At the r2SCAN level, Sc2Gd2Si2C [I4/mmm, tetragonal] shows a hull distance of 0.0 meV atom⁻¹, an atomization energy per atom of 5.56 eV per atom, a density of states at the Fermi level of 0.08 per eV per atom, a band-structure Sommerfeld coefficient γ_band of 1.26 mJ/(mol K²) and a ρ of 5.36 g cm⁻³. At the r2SCAN level, InPtLa [Pnma, orthorhombic] shows a hull distance of 17 meV atom⁻¹, an atomization energy per atom of 5.09 eV per atom, a density of states at the Fermi level of 0.50 per eV per atom, a band-structure Sommerfeld coefficient γ_band of 3.57 mJ/(mol K²), a ρ of 10.38 g cm⁻³ and a formation energy per atom including spin-orbit coupling of -1.073 eV per atom. In experiments on InPtLa (P-62m), the Sommerfeld coefficient is 7.35 mJ/(mol K²) (at a low temperature, from the heat capacity, on a polycrystal). According to r2SCAN+rVV10, Bi2Ba5P [C2/c, monoclinic] has a hull distance of 58 meV atom⁻¹, an atomization energy per atom of 3.60 eV per atom, a density of states at the Fermi level of 0.08 per eV per atom, a band-structure Sommerfeld coefficient γ_band of 1.52 mJ/(mol K²), a ρ of 5.40 g cm⁻³ and a formation energy per atom including spin-orbit coupling of -1.118 eV per atom. According to r2SCAN, In2Cu3PdZr2 [P-4m2, tetragonal] has a hull distance of 0.0 meV atom⁻¹, an atomization energy per atom of 4.41 eV per atom, a density of states at the Fermi level of 0.24 per eV per atom, a band-structure Sommerfeld coefficient γ_band of 4.56 mJ/(mol K²) and a ρ of 8.81 g cm⁻³. According to r2SCAN, AlCo3Zr2 [P6_3/mmc, hexagonal] has a hull distance of 117 meV atom⁻¹, an atomization energy per atom of 5.19 eV per atom, a density of states at the Fermi level of 0.75 per eV per atom, a band-structure Sommerfeld coefficient γ_band of 10.68 mJ/(mol K²) and a ρ of 7.37 g cm⁻³. According to r2SCAN, BiCo2Zr5 [I4/mcm, tetragonal] has a hull distance of 89 meV atom⁻¹, an atomization energy per atom of 5.28 eV per atom, a density of states at the Fermi level of 0.97 per eV per atom, a band-structure Sommerfeld coefficient γ_band of 18.32 mJ/(mol K²), a ρ of 7.90 g cm⁻³ and a formation energy per atom including spin-orbit coupling of -0.241 eV per atom. According to r2SCAN, Zr2MgC [P6_3/mmc, hexagonal] has a hull distance of 29 meV atom⁻¹, an atomization energy per atom of 5.71 eV per atom, a density of states at the Fermi level of 0.72 per eV per atom, a band-structure Sommerfeld coefficient γ_band of 6.76 mJ/(mol K²) and a ρ of 4.75 g cm⁻³. According to r2SCAN, Mg8IrZn2 [Imm2] has a hull distance of 54 meV atom⁻¹, an atomization energy per atom of 2.30 eV per atom, a density of states at the Fermi level of 0.34 per eV per atom, a band-structure Sommerfeld coefficient γ_band of 8.9 mJ/(mol K²), a ρ of 4.05 g cm⁻³ and a formation energy per atom including spin-orbit coupling of -0.137 eV per atom.